crystal & symmetry & case & functional & remark & result & experiment \\
\hline
KNbO8V2 & C2/m, no. 12 & - & r²SCAN+rVV10 & - & incompressibility 33 GPa & - \\
CoCsI4Na & I-4, no. 82 & - & r²SCAN+rVV10 & - & enthalpy of formation -1.0 eV per atom & - \\
TcIrPt & Cmcm & - & DFT-PBEsol & - & net magnetic moment μ 0.0 μB/atom & - \\
GaCl & Fm-3m & - & r²SCAN+D3 & - & calculated band gap 2.1 eV & - \\
AlGa3O6 & Cm, no. 8 & ε_[001] = +2%, uniaxial & SevenNet-0+D3(BJ) (machine-learned potential) & - & elastic strain energy 2.630 meV per atom; σ_uniaxial (tensile > 0) 4.082 GPa & - \\
Pb5SSeTe3 & I4mm, no. 107 & ε_[001] = -0.8%, uniaxial & GFN1-xTB (tight binding) & - & elastic strain energy 0.949 meV per atom; σ_uniaxial (tensile > 0) -1.676 GPa & - \\
CInNb2S2 & P-3m1, no. 164 & - & optB86b-vdW & - & enthalpy of formation -0.8 eV per atom & - \\
InO6Sr2Ta & P21/c, no. 14 & - & DFT-r2SCAN & - & density ρ 7.01 g/cm^3; signed distance to the hull of all other phases (positive above) -43 meV per atom; energy of cohesion 6.08 eV per atom & - \\
AlNi2Si & P4/mmm, no. 123 & - & phonons alone in r²SCAN, at 300 K & - & electron λ_mfp (300 K, r2SCAN) 18.5 nm & - \\
CaPb3Se4 & Pm-3m, no. 221 & - & DFT-HSE06 & - & calculated band gap 0.7 eV & - \\
L12 Cu3Pd & Pm-3m & - & LAK & - & electronic density of states near the Fermi level (within about 0.4 eV) 0.314 states/eV per atom & - \\
GeLaORu & P4/nmm, no. 129 & - & a learned potential, on a structure that the potential relaxed and DFT didn't & - & V_MLIP (MLIP-relaxed geometry, not DFT-relaxed) 18.18 Å^3/atom; MLIP formation energy (MLIP-relaxed structure, no DFT relaxation) -1.836 eV per atom; MLP-predicted formation energy with respect to competing phases for a structure relaxed by the MLP only, without DFT 80 meV per atom & - \\
Fe5InO9 & P321 & - & DFT-r2SCAN & - & site magnetic moment (max.) 3.77 Bohr magnetons; μ0M 0.00 T; ferromagnetic stabilization energy relative to the lowest competing magnetic order -325 meV per magnetic atom & - \\
B2NTi2 & R-3m, no. 166 & - & r²SCAN+rVV10 & - & signed distance to the hull of all other phases (positive above) 73 meV per atom; density of states at the Fermi level 0.33 per eV per atom & - \\
KB2P2 & Pmc21 & - & r²SCAN, for the best-conducting or the mean polarisation & - & energy ħω_pl of the lowest plasma resonance (highest-conductivity or mean polarisation) 2.18 eV & - \\
Mn2P3 & Pcca, no. 54 & double counting: fixed, kelvin: 600 & PBEsol+DMFT at 600 K with a fixed double counting, paramagnetic & - & DMFT gap in the paramagnetic phase 0.0 eV; m*/m_band (DMFT) 3.2; linear specific-heat coefficient γ (DMFT, per f.u.) 36.6 mJ/(mol K²); largest long-time local moment (z component, paramagnetic DMFT) 1.3 Bohr magnetons; largest instantaneous local magnetic moment along one axis from DMFT 2.21 Bohr magnetons & - \\
P2Se6Sn & R3, no. 146 & - & DFT-HSE06 & - & calculated minimum vertical gap between the valence and conduction bands 1.35 eV & - \\
MoReS8TiW & Pmm2, no. 25 & - & PBE+D3(BJ) & - & electronic density of states near the Fermi level (within about 0.4 eV) 0.415 states/eV per atom; ΔE_mix vs. Pmm2 TiMo2ReS8 and Pmm2 TiW2ReS8 1.490 meV per atom & - \\
berndtite (stannic sulfide) & P-3m1, no. 164 & biaxial ε∥ = -1%, (0001) plane & r²SCAN0 & - & calculated band gap 3.1 eV & unstrained SnS2 (2H, P-3m1): band gap = 2.2 eV (indirect) \\
CuNaO & I4/mmm, no. 139 & - & r²SCAN+rVV10 & - & incompressibility 55 GPa & - \\
FeIr3 & Cmmm, no. 65 & - & DFT-r2SCAN & - & density ρ 19.00 g/cm^3; signed distance to the hull of all other phases (positive above) 7 meV per atom; energy of cohesion 6.62 eV per atom; density of states at the Fermi level 0.80 per eV per atom & FeIr3 (chengdeite, Pm-3m): density = 19.3 g/cm³ (X-ray density) \\
Ru7B3 & P63mc & no spin & DFT-r2SCAN & - & enthalpy of formation -0.1 eV per atom & - \\
NbO6Re & R3, no. 146 & - & DFT-r2SCAN & - & low-frequency dielectric constant 66 & - \\
BInP2 & P-4m2, no. 115 & - & DFT (LDA) & - & volume per atom 17 Å^3/atom & - \\
InP (indium monophosphide) & - & ε_[111] = +1%, uniaxial & DFT-PBEsol & - & min. optical phonon freq. at Γ (imag. as negative) 292.4 cm⁻¹ & - \\
AgFeSe2 & Pna21 & - & DFT-r2SCAN & - & enthalpy of formation -0.3 eV per atom & - \\
gamma-VH2 & Fm-3m & - & DFT-PBE & - & volume per atom 6 Å^3/atom & volume = 6.49 Å³/atom (diffraction) \\
beta-brass (CuZn) & Pm-3m, no. 221 & - & DFT-PBEsol & without LO-TO splitting & highest phonon wavenumber at q = 0 (without LO–TO splitting) 210 cm⁻¹ & - \\
Pt5SiZn & P4/mmm, no. 123 & - & DFT-r2SCAN & - & density ρ 16.73 g/cm^3; energy of cohesion 5.46 eV per atom; density of states at the Fermi level 0.60 per eV per atom & - \\
As4CuGaGe2 & Pmn21, no. 31 & - & DFT-r2SCAN & - & density ρ 5.43 g/cm^3; signed distance to the hull of all other phases (positive above) 16 meV per atom; energy of cohesion 3.39 eV per atom; density of states at the Fermi level 0.02 per eV per atom & - \\
ThPdAl & P-62m & - & DFT-r2SCAN & - & ρph(300 K) along the best-conducting direction (r2SCAN) 29.16 μΩ-cm & - \\
Ag3Pt & Pm-3m, no. 221 & - & isotropic Eliashberg theory in r²SCAN & - & isotropic Eliashberg Tc (r2SCAN) 0.0 K & - \\